According to DFT-HSE06, Sr2Cu3O5 in Cmmm (+2% biaxial strain in the (010) plane) has a cell volume per atom of 13.5 Å³ per atom.
At the rVV10 level, Zr3S5Te in P3m1, trigonal shows a cell volume per atom of 24.4 Å³ per atom.
At the r2SCAN+U level, Rb4KNp3O12 in I4/mmm shows a cell volume per atom of 16.9 Å³ per atom.
Experiment gives ErVO4 (I41/amd) a volume of 13.17 Å³/atom (diffraction). According to revPBE+D3, ErVO4 in I4_1/amd, tetragonal has a cell volume per atom of 13.1 Å³ per atom.
At the DFT-r2SCAN level, In6O in R-3m, rhombohedral shows a cell volume per atom of 30.6 Å³ per atom.
When Sn2S3 (Pnma) is measured, the volume is 23.28 Å³/atom (diffraction). According to rev-vdW-DF2, Sn2S3 in P-3m1, trigonal has a cell volume per atom of 23.4 Å³ per atom.
At the DFT-r2SCAN level, CaLa8Co2 in C2/m shows a cell volume per atom of 32.6 Å³ per atom.
At the DFT-r2SCAN level, RhZn2Ga in P2_1/m, monoclinic (+1% biaxial strain in the (001) plane) shows a cell volume per atom of 14.2 Å³ per atom.
According to DFT (LDA), Hf2RuRh in P4/mmm, tetragonal (1 + 1 superlattice) has a cell volume per atom of 16.3 Å³ per atom.
At the DFT-r2SCAN level, CaScPt2Ga2 in P-3m1, trigonal shows a cell volume per atom of 19.3 Å³ per atom.
At the DFT-HSE06 level, Ta3TiW2C3 in P3m1, trigonal shows a cell volume per atom of 13.1 Å³ per atom.
According to DFT-r2SCAN, Sr7PbTa32O88 in P312, trigonal has a cell volume per atom of 13.1 Å³ per atom.
According to DFT-r2SCAN, Be2GeSiAs4 in I-4 has a cell volume per atom of 19.4 Å³ per atom.
In experiments on unstrained CsPbBr3 (Pnma), the volume is 39.83 Å³/atom (diffraction). At the DFT-r2SCAN level, tetragonal CsPbBr3 (+2.4% biaxial strain in the (001) plane) shows a cell volume per atom of 42.3 Å³ per atom.
According to DFT-r2SCAN, Zr3InN in P4/mbm, tetragonal has a cell volume per atom of 18.4 Å³ per atom.
At the DFT-r2SCAN level, Rh3PtZn4 in R-3m, rhombohedral shows a cell volume per atom of 13.5 Å³ per atom.